Compound & Space group & Case & Method & Remark & Result & lab value \\
\hline
CuIr4B3 & Pmmm & - & r2SCAN & - & mean atoms-in-molecules (AIM) charge on Ir -0.30 e; mean atoms-in-molecules (AIM) charge on Cu 0.33 e; mean atoms-in-molecules (AIM) charge on B 0.29 e & - \\
Co4Ca3Ge4 & I-43m & - & r2SCAN & - & Ca 3d partial density of states at the Fermi level per eV per Ca atom 0.30; Co 3d partial density of states at the Fermi level per eV per Co atom 0.71; Ge 4s partial density of states at the Fermi level per eV per Ge atom 0.023; Ge 4p partial density of states at the Fermi level per eV per Ge atom 0.36 & - \\
NASICON-type LiTi2P3O12 & - & hole carriers & HSE06 with spin–orbit coupling & - & Seebeck coefficient at 300 K and a carrier concentration of 1e+18 cm⁻³ 599 μV/K; Seebeck coefficient at 300 K and a carrier concentration of 1e+19 cm⁻³ 401 μV/K; Seebeck coefficient at 300 K and a carrier concentration of 1e+20 cm⁻³ 211 μV/K; Seebeck coefficient at 300 K and a carrier concentration of 1e+21 cm⁻³ 70 μV/K & - \\
Al2SrO4 & Pnma & - & rigid-ion Morse (force field) & - & mean atomic volume 10 Å^3/atom & Al2SrO4 (P21): volume = 13.71 Å³/atom (diffraction) \\
Y6Ni2Sb & Immm & - & r2SCAN & - & density of states at the Fermi level with spin-orbit coupling 0.83 per eV per atom & - \\
Al2Zn2Y & I4/mmm & - & r2SCAN & - & mean atomic volume 18 Å^3/atom & - \\
Mg3STe2 & Imm2 & - & HSE06 & - & min. optical phonon freq. at Γ (imag. as negative) 56.36 cm^-1 & - \\
B2 MnNi & - & +0.8% axial strain in the [110] direction & HSEsol & - & mean atomic volume 13 Å^3/atom & unstrained MnNi (Pm-3m): volume = 13.23 Å³/atom (diffraction) \\
Zn6Gd2Ge3 & P-62m & - & r2SCAN & - & volume dependence of the magnetic moment, ∂ln m/∂ln V 0.04; K 87.3 GPa & - \\
HfO2 & Pmn21 & - & TM & doubtful: the k-points may have missed a band edge, or a crossing of bands & computed min. direct gap 4.068 eV & HfO2 (monoclinic, P21/c): smallest direct gap = 5.61 eV (powder, 300 K, diffuse reflectance) \\
Cd2PbCs3F9 & P-3m1 & - & r2SCAN & - & splitting of the top two valence bands 1.67 eV & - \\
NpSnCl5 & P21/m & - & r2SCAN+rVV10 & - & effective mass of electrons 1.90 m₀ & - \\
Rh3Co & Pm-3m & - & r2SCAN & - & maximum local magnetic moment 2.30 μ_B; magnetization 0.83 T; magnitude of the spin polarization at the Fermi level 40 %; energy of the lowest non-ferromagnetic order relative to the ferromagnetic state 81 meV per magnetic atom & - \\
InWO4 & P-3m1 & -3% biaxial strain parallel to (10-10), zero out-of-plane strain & r2SCAN & - & strain-induced change in total energy 11.11 meV/atom; ⟨σ∥⟩ (tension positive) -3.090 GPa & - \\
tetragonal PrOCl(001)/cubic GaAs(100) heterostructure & - & - & r2SCAN+rVV10 with HSE06 band edges & 4f levels left out & valence band lineup (film measured from the substrate) -3.20 eV; conduction band lineup (film measured from the substrate) 1.39 eV & - \\
IrMn4W & F-43m & - & r2SCAN & - & magnitude of the Mn spin magnetic moment with spin-orbit coupling 2.28 μ_B & - \\
GaZn2Zr & P4/mmm & - & r2SCAN & - & elastic tensor component C11 201 GPa; elastic tensor component C12 76.8 GPa; elastic tensor component C13 66.3 GPa; elastic tensor component C33 186 GPa; elastic tensor component C44 81.5 GPa; elastic tensor component C66 90.6 GPa & - \\
RbScS2O8 & P-3m1 & mobile electrons & r2SCAN with spin–orbit coupling & - & maximum power factor divided by relaxation time at 300 K 6.3 ×10¹⁰ W/(m K² s); maximum power factor divided by relaxation time at 600 K 14 ×10¹⁰ W/(m K² s); maximum power factor divided by relaxation time at 900 K 27 ×10¹⁰ W/(m K² s) & - \\
Ca3Cu2Al7 & R-3m & (0001) surface, ending in Ca over 3 Al & r2SCAN & - & workfunction 1.7 eV & - \\
Cr2O5 & Cmcm & - & r2SCAN+U+rVV10 & - & chromium electric field gradient (Vzz) 10.7 ×10²¹ V/m²; asymmetry parameter of the electric field gradient at Cr 0.47; absolute value of eQV_zz/h at the chromium nucleus 38.9 MHz; highest nuclear quadrupole resonance frequency of chromium 20.1 MHz & - \\
Li6RbSbO6 & R-3m & - & r2SCAN & - & elastic tensor component C11 177 GPa; elastic tensor component C12 66.7 GPa; elastic tensor component C13 43.3 GPa; elastic tensor component C33 218 GPa; elastic tensor component C44 64.9 GPa; elastic tensor component C14 14.9 GPa & - \\
PtCu3 & Pm-3m & +2% uniaxial strain along [110] & BLYP & - & DOS near EF (about ±0.2 eV) 0.419 states/eV per atom; average Fermi velocity 6.250 10⁵ m/s; strain-induced change in total energy 1.619 meV/atom; σ_uniaxial (tensile > 0) 1.975 GPa & - \\
Mn2WTi3 & P4/mmm & - & r2SCAN & - & maximum ρλ over the transport axes 43.5 ×10⁻¹⁶ Ω m² & - \\
monoclinic As2Te3(100) on a monoclinic AsS2(100) substrate & - & - & r2SCAN+rVV10 & - & work per unit area to separate the interface into two free surfaces 0.31 J/m2; minimum distance across the interface d_min 3.36 Å; interfacial dipole energy -0.12 eV & - \\